Simulation summary

2H-AgFeO2 (space group P63/mmc)
functional: harmonic phonons in HSE06 (as a correction to r2SCAN's, with PBEsol+U's Born charges)
vibrational entropy at 298 K (HSE06): 92.8 J/(mol K)
heat capacity at 298 K in the harmonic approximation (HSE06): 81.2 J/(mol K)
high-to-low edge ratio of the lowest-lying vibrational band gap with the HSE06 hybrid functional (1 for a gapless spectrum): 1
largest imaginary phonon frequency (HSE06, given as negative, 0 if none): 0 cm^-1
first moment of the normalized HSE06 phonon DOS: 304 cm^-1
harmonic ZPVE at the HSE06 level: 56.6 meV atom⁻¹

Li4TaNb3O12 (space group R3)
functional: harmonic phonons in HSE06 (as a correction to r2SCAN's)
vibrational entropy at 298 K (HSE06): 350 J/(mol K)
heat capacity at 298 K in the harmonic approximation (HSE06): 376 J/(mol K)
high-to-low edge ratio of the lowest-lying vibrational band gap with the HSE06 hybrid functional (1 for a gapless spectrum): 1.12
highest Γ-point phonon frequency without LO-TO splitting (HSE06): 920 cm^-1
largest imaginary phonon frequency (HSE06, given as negative, 0 if none): 0 cm^-1
wavenumber of the lowest-lying q = 0 optical phonon at the HSE06 level (negative for an unstable mode): 126 cm^-1

Mg3Fe2O7 (space group Cmc21)
functional: harmonic phonons in HSE06 (with PBEsol+U's Born charges)
vibrational entropy at 298 K (HSE06): 194 J/(mol K)
heat capacity at 298 K in the harmonic approximation (HSE06): 223 J/(mol K)
high-to-low edge ratio of the lowest-lying vibrational band gap with the HSE06 hybrid functional (1 for a gapless spectrum): 1
highest Γ-point phonon frequency without LO-TO splitting (HSE06): 696 cm^-1
largest imaginary phonon frequency (HSE06, given as negative, 0 if none): 0 cm^-1
wavenumber of the lowest-lying q = 0 optical phonon at the HSE06 level (negative for an unstable mode): 101 cm^-1

Mg3NiO4 (space group Pm-3m)
functional: harmonic phonons in HSE06 (as a correction to r2SCAN's, with PBEsol+U's Born charges)
vibrational entropy at 298 K (HSE06): 116.8 J/(mol K)
heat capacity at 298 K in the harmonic approximation (HSE06): 149.6 J/(mol K)
high-to-low edge ratio of the lowest-lying vibrational band gap with the HSE06 hybrid functional (1 for a gapless spectrum): 1
highest Γ-point phonon frequency without LO-TO splitting (HSE06): 542 cm^-1
largest imaginary phonon frequency (HSE06, given as negative, 0 if none): 0 cm^-1
wavenumber of the lowest-lying q = 0 optical phonon at the HSE06 level (negative for an unstable mode): 227 cm^-1

corundum-type Mg4Ta2O9
functional: harmonic phonons in HSE06 (as a correction to r2SCAN's)
vibrational entropy at 298 K (HSE06): 246 J/(mol K)
heat capacity at 298 K in the harmonic approximation (HSE06): 276 J/(mol K)
high-to-low edge ratio of the lowest-lying vibrational band gap with the HSE06 hybrid functional (1 for a gapless spectrum): 1.21
highest Γ-point phonon frequency without LO-TO splitting (HSE06): 830 cm^-1
largest imaginary phonon frequency (HSE06, given as negative, 0 if none): 0 cm^-1
wavenumber of the lowest-lying q = 0 optical phonon at the HSE06 level (negative for an unstable mode): 77 cm^-1
experimental value: highest zone-centre phonon = 823 cm⁻¹ (powder, 84 K, Raman scattering)

Li2PdO3 (space group C2/m)
functional: harmonic phonons in HSE06 (as a correction to r2SCAN's)
vibrational entropy at 298 K (HSE06): 94.2 J/(mol K)
heat capacity at 298 K in the harmonic approximation (HSE06): 111.6 J/(mol K)
high-to-low edge ratio of the lowest-lying vibrational band gap with the HSE06 hybrid functional (1 for a gapless spectrum): 1
highest Γ-point phonon frequency without LO-TO splitting (HSE06): 613 cm^-1
largest imaginary phonon frequency (HSE06, given as negative, 0 if none): 0 cm^-1
wavenumber of the lowest-lying q = 0 optical phonon at the HSE06 level (negative for an unstable mode): 161 cm^-1

Ta2Ru4ZnSn (space group R-3m)
functional: HSE06, harmonic
vibrational entropy at 298 K (HSE06): 240.8 J/(mol K)
high-to-low edge ratio of the lowest-lying vibrational band gap with the HSE06 hybrid functional (1 for a gapless spectrum): 1
highest Γ-point phonon frequency without LO-TO splitting (HSE06): 249 cm^-1
largest imaginary phonon frequency (HSE06, given as negative, 0 if none): 0 cm^-1
wavenumber of the lowest-lying q = 0 optical phonon at the HSE06 level (negative for an unstable mode): 116 cm^-1
first moment of the normalized HSE06 phonon DOS: 182 cm^-1

NdVO3 (space group P21/m)
functional: harmonic phonons in HSE06 (with PBEsol+U's Born charges)
vibrational entropy at 298 K (HSE06): 98.5 J/(mol K)
heat capacity at 298 K in the harmonic approximation (HSE06): 98.5 J/(mol K)
high-to-low edge ratio of the lowest-lying vibrational band gap with the HSE06 hybrid functional (1 for a gapless spectrum): 1.11
highest Γ-point phonon frequency without LO-TO splitting (HSE06): 712 cm^-1
largest imaginary phonon frequency (HSE06, given as negative, 0 if none): 0 cm^-1
wavenumber of the lowest-lying q = 0 optical phonon at the HSE06 level (negative for an unstable mode): 93 cm^-1

EuTm2O4 (space group Pnma)
functional: harmonic phonons in HSE06 (as a correction to r2SCAN's, with PBEsol+U's Born charges)
vibrational entropy at 298 K (HSE06): 174.3 J/(mol K)
heat capacity at 298 K in the harmonic approximation (HSE06): 146.3 J/(mol K)
high-to-low edge ratio of the lowest-lying vibrational band gap with the HSE06 hybrid functional (1 for a gapless spectrum): 1.09
highest Γ-point phonon frequency without LO-TO splitting (HSE06): 618 cm^-1
largest imaginary phonon frequency (HSE06, given as negative, 0 if none): 0 cm^-1
wavenumber of the lowest-lying q = 0 optical phonon at the HSE06 level (negative for an unstable mode): 52 cm^-1